[DFT (r2SCAN)] Ba₃V₂O₁₈P₄ [#2], self-localized hole: trapping energy = 0.83 eV, level above valence band = 2.01 eV, distortion energy = 1.18 eV
[hybrid DFT (HSE06)] cuprous oxide [#224], missing Cu atom: net spin moment (charge -1) = 0 μB
[DFT (r2SCAN)] CrLa₃C₃ [#63]: states at the Fermi level = 0.33 per eV per atom
[hybrid DFT (HSE06)] Fe₂Mn₃Li₅O₁₀ [#2]: sizes of the largest moments within atomic spheres (Fe) = 3.93 μB, sizes of the largest moments within atomic spheres (Mn) = 3.40 μB, sizes of the largest moments within atomic spheres (O) = 0.10 μB
[vdW-DF2] delafossite cuprous chromite: spin moment of Cr = 2.40 μB [measured: ordered moment 2.8 μB (for Cr, give or take 0.2, the largest moment of an elliptical helix, at 5 K, by neutron diffraction, on a single crystal)]
[r2SCAN+rVV10] ZnCaRb₂As₂ [#72]: electron mass (along c) = 0.18 m_e, electron mass (along a) = 0.21 m_e, electron mass (along b) = 0.22 m_e
[r2SCAN with HSE06 band edges] BaTi2O5 [Pnma], F on O's site, site 4c at 0.1 0.25 0.92 (remark: further charges may be stable): unpaired electrons (charge +1) = 0.00, unpaired electrons (charge 0) = 1
[DFT (r2SCAN)] Hf6AuSn2 [P-62m]: states at the Fermi level = 0.60 per eV per atom
[r2SCAN with spin–orbit coupling] TaBi₂O₅F [#29]: valence spin splitting = 1 meV, conduction spin splitting = 9 meV, conduction spin splitting coefficient α = 0.15 eV Å
[DFT (r2SCAN)] ScRu2IrC [P4/mmm]: resistivity times mean free path along worst axis = 19.6 ×10⁻¹⁶ Ω m²
[DFT (r2SCAN)] Pu₃PbK₄O₁₂ [#229]: electron effective mass = 3.40 m_e
[DFT (r2SCAN)] LuMn2Ge2 [I4/mmm]: electrons per atom (filled shells, Lu 5d) = 2.2, band centre from the Fermi level (filled shells, Lu 5d) = -2.93 eV, electrons per atom (filled shells, Lu 4f) = 14, band centre from the Fermi level (filled shells, Lu 4f) = -5.30 eV, electrons per atom (filled shells, Mn 3d) = 5.7, band centre from the Fermi level (filled shells, Mn 3d) = -2.79 eV